Calculated properties

With r2SCAN, we obtain for a (20-1) slab of LSO (Lu2SiO5) (top layer O, then O) an outer atoms move out from slab middle (O) of -0.42 Å.
With PET-MAD-S 1.6 (machine-learned potential), we obtain for Ba1 Cu1 Te2 in P4/nmm a bulk modulus of 39 GPa.
With r²SCAN+SOC, we obtain for Fe1 Hf2 Zr6 in P-62m a magnetic anisotropy energy of -0.11 meV per magnetic atom.
Calculations on Mo1 Nb1 Te4 in Pm with r²SCAN+rVV10 yield a mean Bader basin volume (Nb) of 15.5 Å³, a mean Bader basin volume (Mo) of 16.7 Å³ and a mean Bader basin volume (Te) of 31.3 Å³.
With PET-OMat-S (machine-learned potential), we obtain for Au5 In2 Sb2 in P-3m1 (remark: doubtful: it relaxed to a cell whose proportions differ from the given one's by over 8%) a formation energy of -0.08 eV per atom.
With PBEsol, at the ground state's structure, we obtain for Al1 B2 O6 Y1 in R-3 an estimated depth of Ce³⁺'s 5d level below the conduction band of 0.96 eV.
Calculations on Ni2 Si1 in P-62m with r2SCAN yield a formation energy of -0.53 eV per atom. Experimentally, Ni2 Si1 (Pnma) has a formation enthalpy of -141 kJ/mol, or -0.486 eV/atom (thermochemical value of Oelsen and Samson-Himmelstjerna).
With r2SCAN, we obtain for In2 Mg1 Sr2 in C2/m an elastic constant (C11) of 40.2 GPa, an elastic constant (C12) of 29.6 GPa, an elastic constant (C13) of 20.0 GPa, an elastic constant (C22) of 46.7 GPa, an elastic constant (C23) of 21.6 GPa and an elastic constant (C33) of 56.3 GPa.
Calculations on conduction electrons in Ba2 N4 Ti1 Zr1 in P4mm with HSE06+SOC yield a highest power factor over relaxation time (300 K) of 6.9 ×10¹⁰ W/(m K² s), a highest power factor over relaxation time (600 K) of 13 ×10¹⁰ W/(m K² s) and a highest power factor over relaxation time (900 K) of 19 ×10¹⁰ W/(m K² s).
With r2SCAN, we obtain for IrPt4Cu3 in I4/mmm a permittivity at 633 nm (ε1) of -18 and a permittivity at 633 nm (ε2) of 27.
Calculations on Cu4 W1 in I4/mmm with PET-MAD-S 1.6 (machine-learned potential) yield an elastic constant C44 of 115.2 GPa, a Poisson's ratio (Hill average) of 0.332, a longitudinal speed of sound in a polycrystal of 4.643 km/s, a transverse speed of sound in a polycrystal of 2.326 km/s and an elastic Debye temperature of 335.8 K.
Calculations on Cmcm ScSi(001) on I41/a ZrGeO4(001) with r²SCAN+rVV10 with HSE06 band edges (remark: this method failed a lab check: a barrier's change between two metals on one substrate) yield an electron barrier of 1.77 eV and a hole barrier of 4.05 eV.
Calculations on the In_Sn defect in Al4 Se7 Sn1 in Pc with r²SCAN+rVV10 with HSE06 band edges yield a transition level above valence band (+1/0) of 0.98 eV, a transition level below conduction band (+1/0) of 2.23 eV, a transition level above valence band (0/-1) of 1.15 eV and a transition level below conduction band (0/-1) of 2.06 eV.
Calculations on Au5 Ca1 Ga2 Y1 in P4/mmm with r2SCAN yield a plasma frequency of 5.38 eV, a rms Fermi velocity of 7.56 ×10⁵ m/s, a resistivity times mean free path of 13.7 ×10⁻¹⁶ Ω m², a lowest plasma frequency of 5.03 eV, a highest plasma frequency of 5.54 eV and a resistivity times mean free path along best axis of 13.0 ×10⁻¹⁶ Ω m².
With r2SCAN, we obtain for La3 Sb1 Se2 in Immm a volume of 30.8 Å³ per atom.
Calculations on Au2 Ge2 La1 in I4/mmm with HSEsol yield a volume of 20.3 Å³ per atom.
With r2SCAN, we obtain for perovskite-type LuRh3B a unscreened plasma energy of free electrons of 3.60 eV, a lowest plasmon of 13.67 eV, a sunlight absorbed by an opaque piece of 48 %, a daylight through a 10 nm film of 16 % and a mean interband ε2 from 800 to 2500 nm of 15.
Calculations on Fe2 Ru4 Y3 in P-1 with r2SCAN yield a states at the Fermi level per eV per atom of its element (Y 4d) of 0.41, a states at the Fermi level per eV per atom of its element (Fe 3d) of 0.62 and a states at the Fermi level per eV per atom of its element (Ru 4d) of 1.04.
Calculations on the As1 Ca2 Cu2 Sb1 (11-20) surface in P-6m2 (8.6 Å slab) with PBEsol yield a computed band gap of 0.59 eV.
With r2SCAN, we obtain for Ba2AgIrO6 in Fm-3m a bulk modulus of 104 GPa.
With r2SCAN, we obtain for Al1 As1 F1 Na1 O4 in C2/c an energy above hull of 0.0 meV/atom, a cohesive energy of 4.92 eV/atom and a density of 3.91 g/cm³. In the lab, it shows a density of 3.92 g/cm³ (durangite, monoclinic, calculated from X-ray cell).
With HSE06, we obtain for Ga5 Ir2 in C2/c a volume of 16.2 Å³ per atom.
Calculations on electrons in Ba4Ta2WO12 in R3m with r²SCAN+SOC yield a highest power factor over relaxation time (300 K) of 4.8 ×10¹⁰ W/(m K² s), a highest power factor over relaxation time (600 K) of 12 ×10¹⁰ W/(m K² s) and a highest power factor over relaxation time (900 K) of 20 ×10¹⁰ W/(m K² s).
With LDA, we obtain for Mo1 Pt2 in I4/mmm (lattice parameters set to TaPt2 values) a mean Fermi velocity of 2.172 10⁵ m/s.